L21 NbCo2Al, -0.8% isotropic strain within the (001) plane; PBEsol; density of states within about 0.2 eV of the Fermi energy 0.373 states/eV per atom; mean Fermi speed 2.989 10⁵ m/s; near-EF spin polarization 44.36 %; maximum local spin moment 1.008 μB; strain energy per atom 1.635 meV per atom; direction-averaged in-plane stress σip (positive for tension) -2.445 GPa [experiment: unstrained NbCo2Al (Fm-3m): ordered moment = 0.67 μB (for Co)]
NbNi (space group P4/mmm); PBEsol; density of states within about 0.2 eV of the Fermi energy 0.900 states/eV per atom; mean Fermi speed 4.505 10⁵ m/s
YFe2GeP (space group I4mm); HSE06; density of states within about 0.2 eV of the Fermi energy 0.326 states/eV per atom
GaAl3N3As (space group Cm); PBEsol; density of states within about 0.2 eV of the Fermi energy 0.095 states/eV per atom
Y3MoRu4 (space group P4/mmm); PBEsol; density of states within about 0.2 eV of the Fermi energy 0.586 states/eV per atom; GH 55.66 GPa; Young's modulus (Voigt–Reuss–Hill average) 148.4 GPa; stiffness matrix element C11 243.7 GPa; stiffness matrix element C12 110.6 GPa; stiffness matrix element C13 101.6 GPa
Hf2Fe2In (space group P4/mbm); PBEsol; density of states within about 0.2 eV of the Fermi energy 0.878 states/eV per atom; near-EF spin polarization -19.57 %; maximum local spin moment 1.501 μB; magnetocrystalline anisotropy energy E_MCA (positive favors an easy axis) 0.170 meV per atom; K_MCA (> 0 for an easy axis) 1.641 MJ/m³; orbital magnetic moment μL of the most magnetic species 0.068 μB
Mn2SSe2, freestanding sheet; HSE12s; density of states within about 0.2 eV of the Fermi energy 0.235 states/eV per atom; near-EF spin polarization 100 %; maximum local spin moment 4.351 μB
VRhAuZn (space group I-4m2), on the lattice of TaRhAuZn; r²SCAN; density of states within about 0.2 eV of the Fermi energy 0.688 states/eV per atom; mean Fermi speed 3.371 10⁵ m/s; near-EF spin polarization 47.53 %; maximum local spin moment 2.074 μB
ZrZnPb2 (space group P4/mmm), at a pressure of 1.5 GPa; MS2; density of states within about 0.2 eV of the Fermi energy 0.629 states/eV per atom
ordered Ta0.5Nb0.5Mo (space group Cmm2), (0 1 0) surface plane, 9.2 Å thick film; HSE06; density of states within about 0.2 eV of the Fermi energy 0.701 states/eV per atom
AuAl (space group Pnma), (1 0 0) surface plane, 15.5 Å thick film; v2-sregTM; density of states within about 0.2 eV of the Fermi energy 0.285 states/eV per atom
Hf2NbS5Te (space group P3m1); LDA; density of states within about 0.2 eV of the Fermi energy 0.393 states/eV per atom
HfTaNbCu (space group F-43m); OFR2; density of states within about 0.2 eV of the Fermi energy 0.811 states/eV per atom; mean Fermi speed 3.563 10⁵ m/s
Hf2Mn4Al3 (space group P-3m1), on the lattice of Ti2Mn4Al3; PBEsol; density of states within about 0.2 eV of the Fermi energy 0.642 states/eV per atom; near-EF spin polarization -86.74 %; maximum local spin moment 1.205 μB; magnetocrystalline anisotropy energy E_MCA (positive favors an easy axis) 0.178 meV per atom; K_MCA (> 0 for an easy axis) 2.244 MJ/m³; orbital magnetic moment μL of the most magnetic species 0.011 μB
1T-niobium diselenide, [11-20], [0001] shear strain component = +1.8%; vdW-DF-C09; density of states within about 0.2 eV of the Fermi energy 0.578 states/eV per atom; mean Fermi speed 4.826 10⁵ m/s; strain energy per atom 0.452 meV per atom; shearing stress (τ) 0.411 GPa
CeCoSi (space group P4/nmm); WC; density of states within about 0.2 eV of the Fermi energy 2.756 states/eV per atom; maximum local spin moment 0.000 μB
CuGa2Te4 (space group I-42m), initial space group I-42m; PBEsol; density of states within about 0.2 eV of the Fermi energy 0.468 states/eV per atom; GH 16.23 GPa; Young's modulus (Voigt–Reuss–Hill average) 42.50 GPa; stiffness matrix element C11 53.14 GPa; stiffness matrix element C12 33.23 GPa; stiffness matrix element C13 27.88 GPa
MoV2S6 (space group R-3), +2.4% uniaxial strain parallel to [11-20]; optB88-vdW; density of states within about 0.2 eV of the Fermi energy 0.691 states/eV per atom
PdCoPt4 (space group Pmmm); r²SCAN; density of states within about 0.2 eV of the Fermi energy 1.080 states/eV per atom; near-EF spin polarization -27.17 %; maximum local spin moment 2.189 μB
Zr2CoN2 (space group I4/mmm); r²SCAN; density of states within about 0.2 eV of the Fermi energy 0.380 states/eV per atom
RuCu2Al3 (space group P-3m1); HSE06; density of states within about 0.2 eV of the Fermi energy 0.252 states/eV per atom
PdAg5 (space group Cmmm); HSE06; density of states within about 0.2 eV of the Fermi energy 0.208 states/eV per atom
Zr3C2N (space group P-3m1), (10-10) surface, 5.7 Å film; r²SCAN; density of states within about 0.2 eV of the Fermi energy 0.590 states/eV per atom
EuMgZnAl (space group F-43m), at a pressure of 1.5 GPa; WC; density of states within about 0.2 eV of the Fermi energy 0.689 states/eV per atom; mean Fermi speed 3.936 10⁵ m/s; near-EF spin polarization 47.87 %; maximum local spin moment 6.600 μB